First-principles data

Compound, Space group, System, lab value, Functional, Result
rhombohedral Na2TlAgF6, R3, -, -, DD-r²SCANH with spin-orbit coupling, calculated band gap E_g 5.9 eV
tetragonal Al2AsP, P-4m2, -, -, r²SCAN, cell volume per atom 22 Å^3/atom
tetragonal La2CeTe2Br5, I4/mmm, -, -, r²SCAN+U, mass density 5.50 g/cm³; signed distance to the hull of all other phases (positive above) 136 meV/atom
cubic Zr2MoRu, Fm-3m, "wavelength: 633, thickness: 10", -, r²SCAN, "chroma C* 0.00; total solar absorptance of a smooth, flat surface 35 %; visible light transmittance of a film 10 nm thick 21 %; spectral bandwidth of optical hyperbolicity 0.00 eV; reflectance contrast between polarisations at 633 nm 0 points; average C_abs/V of a small sphere in water (λ = 400–700 nm) 11.4 μm² per μm³"
tetragonal Al2BAs3, I-4m2, -, -, PET-OMat-S (machine-learned potential), cell volume per atom 20 Å^3/atom
Gd3AgO5, R3m, -, -, r²SCAN+rVV10, calculated band gap E_g 3.0 eV
orthorhombic ScTeCl, Pmmn, -, -, r²SCAN, high-frequency dielectric constant 6.98
KNa3I4, Pm-3m, -, -, GGA-PBEsol, low-frequency dielectric constant 8
orthorhombic SnTe (stannous telluride), Cmcm, -, SnTe (Fm-3m): volume 31.45 Å³/atom (diffraction), r²SCAN+rVV10, cell volume per atom 32 Å^3/atom
tetragonal KVO2, I-42d, -, -, r²SCAN+rVV10, magnetic moment 0.5 μB/atom
hexagonal LaNb3O6, P-62m, -, -, r²SCAN, formation energy -3.0 eV atom⁻¹
cubic LiPdCd2, Fm-3m, -, -, r²SCAN, "total solar absorptance of a smooth, flat surface 19 %; −ε′/ε″ (633 nm) 4.49; reflectivity at 633 nm 90 %; visible light transmittance of a film 10 nm thick 60 %; reflectance contrast between polarisations at 633 nm 0 points; median-to-maximum ratio of the plasma frequencies along the three principal axes 1"
trigonal PbMnFe4O8, P31m, -, -, r²SCAN+U, maximum atomic magnetic moment μ_max 4.18 μB
tetragonal Be2AlB2, I4/mmm, -, -, r²SCAN, magnetic moment 0.0 μB/atom
triclinic La(OH)3·5H2O, P1, -, -, r²SCAN+rVV10, mass density 2.47 g/cm³; signed distance to the hull of all other phases (positive above) 49 meV/atom; cohesive energy per atom 3.96 eV atom⁻¹
monoclinic CrWO4, C2/m, -, -, r²SCAN+rVV10, mass density 8.01 g/cm³; signed distance to the hull of all other phases (positive above) -27 meV/atom; cohesive energy per atom 6.32 eV atom⁻¹